Within r2SCAN, LiBa4Sb3O12 in Im-3m, No. 229 is found to have a highest phonon frequency ω_max of 754 cm^-1, a highest LO phonon frequency at Γ of 735 cm^-1, a mean phonon frequency of 300 cm^-1, a θD (from mean phonon frequency) of 576 K, a largest phonon band gap of 57 cm^-1 and a zero-point vibrational energy (ZPVE) of 55.9 meV per atom.

Cs2Mg2KTlTe4 in Cm, No. 8 was studied in PET-OMAD-S (machine-learned potential), where its Debye temperature from elastic constants equals 116.0 K.

Within r2SCAN, SrPb2O2Se in P21/m, No. 11 (600 K) is found to have a median phonon group velocity (heat-carrying modes, κ_max direction) of 1.5 km s⁻¹ and a median lifetime of heat-carrying phonons along the direction of highest thermal conductivity of 1.4 ps.

Within HSE06, CuCoMn4S8 in F-43m, No. 216 is found to have a calculated energy gap of 0.00 eV.

Within r2SCAN+rVV10, LaCm3O4Br4 in Amm2, No. 38 is found to have a separation of the two highest valence bands in the VBM spin channel of 0.03 eV.

LiMnInCl4 in P21/m, No. 11 was studied in r2SCAN+U+rVV10 shifted to the HSE06 gap, where its direct-transition absorption onset at α = 1 × 10⁴ cm⁻¹ equals 4.51 eV, its calculated blueshift of the absorption onset from the bandgap equals 0.11 eV, its direct-transition absorption onset at α = 10 × 10⁴ cm⁻¹ equals 4.61 eV, its absorption coefficient at 589 nm from direct transitions equals 0.00 per μm and its limiting efficiency of a 0.5-micrometre-thick solar cell based on the direct absorption spectrum equals 0.0 %.

Y2Co2Si in C2/c was studied in r2SCAN + spin-orbit coupling, where its Co orbital moment for magnetization along the b axis equals 0.048 μ_B.

Within PBEsol, scheelite-type NaO4I in I41/a (-1% biaxial strain in the (001) plane) (remark: without LO-TO splitting) is found to have a highest Γ-point phonon frequency of 814 cm^-1. Experiment gives unstrained NaO4I (I41/a) a highest zone-centre phonon of 847.3 cm⁻¹ (powder, 293 K, Raman).

Within r2SCAN, Sc3Ru2Zn in P-3m1 is found to have a Fermi-level DOS projected onto Sc 3d orbitals (per eV per Sc atom) of 0.39, a Fermi-level DOS projected onto Ru 4d orbitals (per eV per Ru atom) of 0.25 and a Fermi-level DOS projected onto Zn 3d orbitals (per eV per Zn atom) of 0.013.

Sr2AgAuCu2Si4 in C222, No. 21 was studied in PBEsol, where its average volume per atom equals 18.2 Å³ per atom.

CsAgInF6 in Imma was studied in r2SCAN, where its E above hull equals 36 meV per atom, its atomization energy per atom equals 3.63 eV atom⁻¹ and its calculated density equals 4.61 g/cm3.

The (11-20) surface of BaCa6 in R-3 (8.2 Å film) was studied in PBEsol, where its surface energy equals 0.56 J/m2.

cubic strontium fluoride (111) on a cubic gallium arsenide (111)B substrate, fit 2 was studied in r2SCAN+rVV10, where its work of separation equals 0.420 J/m2, its shortest interatomic distance across the interface equals 1.93 Å and its interface dipole Δ equals -0.689 eV.

Within LDA (VWN), Zr5Co in P4/mmm, No. 123 (with the lattice vectors of Ti5Co) is found to have a density of electronic states g(E) within roughly 0.2 eV on either side of the Fermi level of 0.897 states/eV per atom.

Within r2SCAN, SrTiF6 in R-3m, No. 166 is found to have a bulk modulus divided by modulus of rigidity of 2.84, a P-wave velocity VP of 4.98 km s⁻¹, a shear-wave speed cs of 2.44 km s⁻¹, a Debye sound velocity vD of 2.74 km s⁻¹, a T_Debye of 347 K and a κ_min of 1.0 W m⁻¹ K⁻¹.

Within r2SCAN, UCu2Ge2 in I4/mmm, No. 139 is found to have a largest sphere-integrated spin magnetic moment of 2.51 μ_B. Experimentally, it has an ordered moment of 1.6 μB (ThCr2Si2 type, for U).

Within r2SCAN, Y6Ir5Pd in Immm, No. 71 is found to have a free-carrier plasma frequency of 4.45 eV, a root-mean-square Fermi velocity of 6.48 ×10⁵ m/s, a ρ·λ of 17.3 ×10⁻¹⁶ Ω m², a min. plasma freq. of 3.41 eV, a largest principal value of ωp of 4.98 eV and a ρλ product along the best axis of 14.0 ×10⁻¹⁶ Ω m².

ordered AlTa0.5Nb0.5Se4 in Immm, No. 71 was studied in r2SCAN-L, where its average volume per atom equals 23.3 Å³ per atom.

Within r2SCAN, YAu4Ga2Al in R-3m, No. 166 is found to have a real permittivity ε′ at 633 nm of -10 and an absorptive part ε2 of the complex permittivity for 633 nm light of 19.

Within r2SCAN, ZnSeO3 in P21/c, No. 14 (300 K) is found to have a lattice contribution to the thermal conductivity along a within one grain of size 100 nm of 2.2 W m⁻¹ K⁻¹, a phonon thermal conductivity in the b direction inside one 100 nm grain of 1.7 W m⁻¹ K⁻¹ and a phonon thermal conductivity in the c direction inside one 100 nm grain of 2.1 W m⁻¹ K⁻¹.

Within r2SCAN, HfW3Fe8 in P3m1 is found to have a μ_Hf of -0.26 μ_B.

Within PBEsol, Cs2SbO3F in I4mm, No. 107 (remark: without LO-TO splitting) is found to have a highest Γ-point phonon frequency of 688 cm^-1.

Within HSE06, Reuss's bound, as under hydrostatic pressure, strontianite (SrCO3) is found to have a bulk elastic modulus of 58 GPa. When it is measured, the bulk modulus is 58 GPa (strontianite, isothermal, pressure derivative assumed 4, DAC compression).

Within r2SCAN, Zr5S8 in C2/m is found to have a bulk elastic modulus of 69 GPa.